Calculated properties

Task: estimate the DFT (PBEsol) result for Sr2OsO6 [P-3, #147] (remark: doubtful).
Answer: εs 27.6

Q: What does DFT (PBEsol) give for SrZnTeO5 [C2/c, #15]?
A: The εs is 12.4.

Q: What does DFT (PBEsol) give for ZnIn2HfO6 [R3]?
A: The εs is 17.5.

Q: What does r2SCAN and r2SCAN+rVV10 give for BaLaAgTeSe2 [Cmcm, #63]?
A: The εs is 14.8.

Task: estimate the r2SCAN meta-GGA result for BaSnTeO6 [P-31c, #163].
Answer: εs 9.4

Q: What does r2SCAN and r2SCAN+rVV10 give for SrCl2·2H2O [C2/c]?
A: The εs is 6.7.

Q: What does r2SCAN meta-GGA give for Sc2O3 [Pbca, #61]?
A: The εs is 21.3.
In experiments on Sc2O3 (Ia-3), the static permittivity is 14.

Task: estimate the r2SCAN meta-GGA result for Mg5S2Te3 [I-4m2] (+3.6% shear strain between [110] and [001]).
Answer: εs 7.3

Q: What does r2SCAN+U and HSE06 give for Ca2FeTeO6 [P-1, #2]?
A: The εs is 15.7.

Q: What does r2SCAN meta-GGA give for MgGeN2 [I-42d, #122]?
A: The εs is 8.7.

Q: What does r2SCAN meta-GGA give for Y3Bi5O12 [I-43m, #217]?
A: The εs is 18.2.

Q: What does r2SCAN meta-GGA give for Zr3Pd4Sb4 [I-42m, #121]?
A: The εs is 20.0.

Task: estimate the r2SCAN meta-GGA result for orthorhombic Ca3AsN.
Answer: εs 24.6

Task: estimate the r2SCAN and r2SCAN+rVV10 result for GeAsP [C2, #5].
Answer: εs 9.6

Q: What does r2SCAN+D4 give for Ba2ZnWO6 [Fm-3m]?
A: The εs is 30.5.
As measured, Ba2ZnWO6 (Fm-3m) has a static permittivity of 29.1 (ceramic, at 6.8 GHz, sintered at 1330 C).

Q: What does r2SCAN meta-GGA give for Bi6WO12 [R-3, #148]?
A: The εs is 51.0.

Task: estimate the r2SCAN meta-GGA result for MoO3 [R3c, #161].
Answer: εs 20.0
In experiments on MoO3 (Pnma), the static permittivity is 18 (298 K, at 1-40 kHz).

Q: What does r2SCAN and HSE06 give for half-Heusler GdPtSb?
A: The εs is 17.4.

Q: What does r2SCAN meta-GGA give for ordered Rb0.5Na0.5HI2 [I222, #23]?
A: The εs is 8.8.

Q: What does r2SCAN and r2SCAN+rVV10 give for NdTeCl [P4/nmm, #129]?
A: The εs is 16.4.

Q: What does DFT (PBEsol) give for macedonite (PbTiO3) (under +2.25% shear between [001] and [100]) (remark: doubtful: two programs disagree under PBEsol)?
A: The εs is 60.5.
As measured, unstrained PbTiO3 (P4mm) has a static permittivity of 203 (eps33, constant stress, poled).

Task: estimate the HSE06 hybrid DFT result for AgAlO2 [P63/mmc, #194].
Answer: εs 9.7

Q: What does r2SCAN and r2SCAN+rVV10 give for wurtz-kesterite Ag2CdSnS4?
A: The εs is 9.3.

Q: What does DFT (PBEsol) give for ScZnRhO4 [Imma] (remark: doubtful)?
A: The εs is 15.6.